DFT results

crystal, space group, measured, method, mean atomic volume [Å3/atom]
Ti5Nb2O14, P4_2/mnm, -, r²SCAN, 11
CoPtBe2, Fm-3m, -, r²SCAN, 10
BaSr2Zn3O6, C2, -, MACE-MPA-0 (machine-learned potential), 16
Ca3Ga2Sn2SiO12, I4_1/acd, -, r²SCAN, 12
MoN2, P-6m2, -, r²SCAN, 9
Fe7Pt, Pmmm, -, MACE-MPA-0 (machine-learned potential), 13
Ba3Cr2TaO9, Ama2, -, r2SCAN+U, 13
Fe4Pt2Au3, Imm2, -, PET-OMat-S (machine-learned potential), 15
Ag2Pb2US6, C2/m, -, r2SCAN+rVV10, 25
ThPb, I4_1/amd, volume = 29.15 Å³/atom (diffraction), r²SCAN, 31
TiAu4, C2/m, -, PBEsol, 17
Y2IrPtIn4, Amm2, -, r²SCAN, 22
La12Y11ScO24(O2)12, Cm, -, r²SCAN, 14
ZrV2N3, P4/nmm, -, mBEEF, 10
Ga4AlP2Sb3, Cm, -, HSE12s, 25
Y12Pd6Bi, Im-3, -, r²SCAN, 26